Computed values

## Sc6PtSn2 (P31m)
r²SCAN results
mean density of states in a window of roughly ±0.4 eV centred on E_F: 1.123 states/eV per atom

## MnP-type ZrTe (Pnma)
HSE06 results
formation energy per atom: -1.0 eV atom⁻¹

## CaGeBr₆ (Fm3̄m, No. 225)
MS2 results
remark: doubtful: it includes the strain energy of another functional's geometry
formation energy per atom: -1.0 eV atom⁻¹

## SrMnCl₄ (I4₁/amd, No. 141)
r2SCAN+U+rVV10 results
abs(C_Q) for Mn: 25.3 MHz
highest Mn NQR frequency: 7.59 MHz
principal EFG component V_zz at the Cl site: 6.37 ×10²¹ V/m²
EFG asymmetry parameter η at the Cl site: 0.64
abs(C_Q) for Cl: 12.6 MHz
highest Cl NQR frequency: 6.71 MHz

## BiCuPtS₃ (P2₁2₁2₁, No. 19), copper vacancy (VCu)
r2SCAN with HSE06 band edges results
E(0/-) - E_VBM: 0.01 eV
E_CBM - E(0/-): 1.26 eV

## YCrO3 (Pnma)
r2SCAN+U and HSE06 results
static k value: 16
experimental value: static permittivity = 21.7 (polycrystal, impedance spectroscopy)

## CaBi2IrO8 (Cmmm)
r²SCAN results
abs(C_Q) for Bi: 191 MHz
highest Bi NQR frequency: 31.7 MHz

## Ag₄InGa (C2/m, No. 12), superlattice period 2 + 2
r2SCAN+SOC results
remark: doubtful: the k-mesh, or the interpolation on it, may be too coarse
mean density of states in a window of roughly ±0.4 eV centred on E_F: 0.279 states/eV per atom

## LaRuSi₂ (100) surface (P2₁/m, No. 11), terminated by La over Si
r²SCAN results
Δz of surface La (positive away from the slab center): -0.25 Å

## manganese diselenide (MnSe₂) (R3̄m, No. 166)
HSE06 results
calculated band gap in one spin channel: 1.47 eV

## Cs₃Ca₂SnCl₉ (P3̄m1, No. 164)
r2SCAN+rVV10 results
d_NN(Ca–Cl): 2.68 Å
d_NN(Sn–Cl): 2.78 Å
d_NN(Cs–Cl): 3.83 Å

## Ba₄TiIrO₈ (Cmmm, No. 65)
r²SCAN results
formation energy relative to the convex hull: 0.0 meV/atom
cohesive energy E_c: 5.77 eV atom⁻¹
ρ_calc: 7.08 g/cm³
heat of formation with spin-orbit effects included: -2.732 eV atom⁻¹

## SrCa₂LaAu₄ (R3̄m, No. 166)
r²SCAN results
formation energy per atom: -0.8 eV atom⁻¹

## TaNb₂O₃ (P4/mmm, No. 123)
PBEsol results
mean atomic volume: 12 A^3/atom

## Ba₅In₂Sb₆ (Pbam, No. 55)
HSE06 results
calculated minimum direct band gap: 0.45 eV

## Y₃InTe₂ (Immm, No. 71)
r2SCAN+rVV10 results
formation energy per atom: -1.3 eV atom⁻¹